r²SCAN run on Hf2TiO6 (P42/mnm) finished: B/G = 2.05, longitudinal sound velocity = 6.96 km/s, shear-wave speed cs = 3.79 km/s, Debye velocity = 4.22 km/s, T_Debye = 552 K, minimum lattice contribution to the thermal conductivity = 1.6 W/mK
r²SCAN run on SrRhPdSnSb (P4/nmm) finished: electric field gradient (EFG) Vzz at palladium nuclei = -2.23 ×10²¹ V/m², electric field gradient asymmetry η at the palladium nucleus = 0.00, abs(CQ) for Pd = 35.6 MHz, highest nuclear quadrupole resonance frequency of palladium = 10.7 MHz, electric field gradient (EFG) Vzz at tin nuclei = -14.8 ×10²¹ V/m², electric field gradient asymmetry η at the tin nucleus = 0.00
r²SCAN run on Al4V2Sc (No. 139) finished: phonon-limited basal-plane resistivity at room temperature = 20.93 uOhm cm, phonon-limited resistivity along the c axis at room temperature = 20.77 uOhm cm, electron-phonon coupling constant λ = 0.224, electron MFP at room temperature = 8.832 nm
r²SCAN run on Al3Ag (No. 166) finished: N_4d(EF) of Ag in states/(eV·Ag atom) = 0.058, N_3p(EF) of Al in states/(eV·Al atom) = 0.24
r²SCAN run on SrSeO4 (No. 88) finished: volume per atom = 13.9 Å³ per atom [measured: SrSeO4 (P21/c): volume 14.52 Å³/atom (diffraction)]
r²SCAN run on ZnSiN2 (No. 122) finished: C11 = 330 GPa, C12 = 148 GPa, C13 = 172 GPa, C33 = 313 GPa, C44 = 184 GPa, C66 = 164 GPa
LDA run on AlNi3La2Ge4 (No. 21), substitutional In on the Ge site (InGe) (site 1 of 3), sublattice concentration 1/12 (remark: doubtful: it includes the strain energy of another functional's geometry) finished: ΔE_sub = 0.71 eV
r²SCAN run on AgRhY3 (No. 12) finished: computed electronic band gap = 0.00 eV
HSE06 run on Mg2Te3O8 (No. 15), (001) surface plane, top layer O, then Te, from the bulk band edges finished: surface IP = 6.77 eV
r²SCAN run on Hf2Pd2AlSb (I-42d) finished: Fröhlich α (electrons) = 0.187, electron polaron binding energy = 4.7 meV, polaron-renormalized electron effective mass = 0.56 m_e, Fröhlich polaron coupling constant for holes = 0.270, polaronic binding energy of a hole = 6.8 meV, hole polaron effective mass = 0.90 m_e
PBEsol run on AlLuB2O6 (No. 148), biaxially strained by +1.6% in the (0001) plane finished: onset of the high-absorption region (α ≥ 10/μm) = 6.080 eV, power reflection coefficient at 589 nm = 9.769 %, RI at 589 nm = 1.909, 589 nm extinction coefficient = 0.000, RI at 193 nm = 2.578, 193 nm extinction coefficient = 0.253
r2SCAN+U run on Pu3RbF10 (No. 12) finished: Pu-projected spin moment magnitude from a calculation with spin-orbit coupling = 4.24 Bohr magnetons, total ms (with SOC) = 14.55 μB per formula unit
r²SCAN run on BaSrZrNbO6 (F-43m) finished: G = 92 GPa, Young's modulus of elasticity = 235 GPa
r2SCAN+U run on CoK2Si3O8 (No. 1) finished: effective DOS Nv (T = 300 K) = 1.3e+21 per cm³, E(VB) − E(VB−1) in the spin channel of the valence-band maximum = 0.18 eV, absolute energy difference between the majority- and minority-spin VBMs = 0.61 eV
r²SCAN run on Au3NaGe (No. 205) finished: avg. Bader vol. (Na) = 8.6 Å3, avg. Bader vol. (Au) = 23.2 Å3, avg. Bader vol. (Ge) = 15.7 Å3
HSE06 run on CuAlSe0.75S1.25 (No. 122), random substitutional alloy finished: computed SOC-corrected band gap = 2.78 eV, computed band gap bowing parameter = 0.20 eV
r²SCAN run on MnLaSbO (No. 129), (101) surface plane, top layer Sb, then MnO finished: magnetic moment within the atomic spheres of the uppermost Mn atoms = 4.14 Bohr magnetons
r2SCAN with HSE06 band edges run on Ag/InAlAs2 (001) (remark: this method failed a lab check: a barrier's change between two contacts on one III–V crystal; this method failed a lab check: a barrier's change between two nitrides or other such compounds on Si or Ge) finished: n-type SBH = 0.623 eV, p-type SBH = 0.737 eV
r2SCAN+rVV10 run on CsZn2Br5 (P21/m) finished: mh* (8° from c) = 1.2 m_e, mh at 8° to the (100) plane normal = 4.1 m_e, mh* along b = 10 m_e
r²SCAN run on Sr3Mg2Cu4 (C2/m) finished: bulk modulus K = 37 GPa
r²SCAN run on AlSr2SbO5 (No. 7) finished: volume per atom = 16.0 Å³ per atom
r²SCAN run on Pt7Rh (No. 225) finished: C11 = 330 GPa, C12 = 219 GPa, C44 = 97.6 GPa
r²SCAN run on AlAgCu (No. 107) finished: reflection dip wavelength λ_dip = 550 nm, minimum reflectance of the dip = 55 %
PBEsol run on Os4ReZr5 (No. 166) finished: ΔEf = -0.48 eV per atom